Calculated properties

r2SCAN+U with independent particles and HSE06's gap, where absorption reaches 1 per μm run on orthorhombic YFeO3 [Pnma], on the r2SCAN+U structure finished: calculated optical gap = 3.74 eV [experimental value: band gap 2.6 eV (n-type)]
r2SCAN with independent particles and HSE06's gap, where absorption reaches 1 per μm run on orthorhombic AgNbO₃ [Pbcm], with r2SCAN cell and atomic positions finished: calculated optical gap = 3.25 eV [experimental value: optical gap 2.8 eV (roughly, at an unstated temperature, by optical absorption, on a polycrystal)]